Calculated properties

Pd5Ag2Si3 [Cmc21], no spin by r²SCAN => calculated band gap Eg 0.00 eV
CsRbCd2P2 [P4mm], +1.6% biaxial strain in the (001) plane by PBEsol0+SOC => calculated band gap Eg 1.64 eV
Ag₂K₂SnTe₄ [Fmm2] by HSE => calculated band gap Eg 0.99 eV
Rb2K2OAt2 [I4/mmm] by HSE => calculated band gap Eg 2.02 eV
BeHg₂Te₃ [Cmc2₁] by HSE => calculated band gap Eg 1.22 eV
ordered CaAuAs₀.₇₅P₀.₂₅ [Cm] by MN12-SX => calculated band gap Eg 0.00 eV
AsS₂Tl [P1̄], 2D slab, N = 2 layers by HSE12 => calculated band gap Eg 2.19 eV [experiment: bulk AsS2Tl (lorandite, P21/c): band gap = 1.8 eV]
silver indium telluride [I4̄2m], biaxially strained by -1% in the (110) plane by vdW-DF2 => calculated band gap Eg 0.51 eV [experiment: unstrained AgInTe2 (I-42d): band gap = 0.96 eV]
barium peroxide [Cmcm] by DD-r2SCANH => calculated band gap Eg 5.73 eV
YCo2BGe [I4mm] by vdW-DF3-opt1 => calculated band gap Eg 0.00 eV
Hf₃Nb₂Sc [P6̄2m] by GGA-PBEsol => calculated band gap Eg 0.00 eV
CaFeN₂Sr [C2/m], -1.5% strain applied along the [100] axis by GGA-PBEsol => calculated band gap Eg 0.36 eV
AgIn₃La₆Se₁₄ [P3] by HSE => calculated band gap Eg 2.26 eV
MgNaScSe₂Te [R3m] by HSEsol => calculated band gap Eg 1.65 eV
InS₆Sc₃ [C2/c] by HSE => calculated band gap Eg 2.25 eV
AuIn₄Y₅ [P4/mmm] by GGA-PBEsol => calculated band gap Eg 0.00 eV
BRu₄ [P3̄m1] by r²SCAN => calculated band gap Eg 0.00 eV
CrPd₄ [I4/m] by HSE (remark: not the ground state) => calculated band gap Eg 0.00 eV
RbPHSe3 [C2/m] by HSE => calculated band gap Eg 1.99 eV
Pb₂S₃Sn [P2₁/m] by r²SCAN (remark: doubtful: so small a gap may close between the k-points) => calculated band gap Eg 0.05 eV
LiAsO3 [C2/c] by G0W0 with spin-orbit coupling => calculated band gap Eg 6.95 eV
SbSc₂Si [Cmcm] by r²SCAN => calculated band gap Eg 0.00 eV
monoclinic zinc tungstate, -1.2% strain applied along the [001] axis by DD-r2SCANH => calculated band gap Eg 5.03 eV
ordered In₀.₈₇₅Ga₀.₁₂₅Te₀.₃₇₅Se₀.₆₂₅ [P3m1], at 4.5 GPa by HSE06+D3 => calculated band gap Eg 0.85 eV